According to HSE06, PbMoBr6 (C2/m) has a calculated band gap E_g of 0.00 eV.
According to WC, intermetallic MgScTa (#107) has a calculated band gap E_g of 0.00 eV.
At the MVS level, intermetallic V5Al4 (#139) shows a calculated band gap E_g of 0.00 eV.
At the PBEsol0 level, K3MgZn2P3O12 (C2) shows a calculated band gap E_g of 6.84 eV.
At the r2SCAN level, intermetallic HfTaMn (#74) shows a calculated band gap E_g of 0.00 eV.
According to r2SCAN+rVV10, Mn2HTeBr (#5) has a calculated band gap E_g of 1.48 eV.
At the rSCAN level, Ge3Si (#51) shows a calculated band gap E_g of 0.54 eV.
At the r2SCAN level, LiBeGe14Bi (#216) shows a calculated band gap E_g of 0.00 eV.
At the r2SCAN+U+rVV10 level, Cs3KMn2Br8 (P-3m1) shows a calculated band gap E_g of 4.21 eV.
According to an optimally tuned hybrid with spin-orbit coupling, AgHg2GaS4 (I-42m) has a calculated band gap E_g of 1.33 eV.
According to HISS+SOC, hafnium gold gallium nitride (Hf4AuGaN2) (#187) has a calculated band gap E_g of 0.00 eV.
According to HSE06, silver tantalum fluoride (Ag6TaF12) (#148) has a calculated band gap E_g of 0.00 eV.
According to HSE06, titanium nickel silicide (TiNiSi2) (#31) has a calculated band gap E_g of 0.00 eV.
According to HSE06, intermetallic CaLaCuSn (#216) has a calculated band gap E_g of 0.00 eV.
At the TASK level, platinum sulfide (PtS2) (#166) (under an applied pressure of 6 GPa) shows a calculated band gap E_g of 1.30 eV. In experiments on PtS2 (P-3m1) at ambient pressure, the band gap is 0.7 eV (powder, quoted from Hulliger).
According to HSE06, LiCe4S5 (I4/m) has a calculated band gap E_g of 0.00 eV.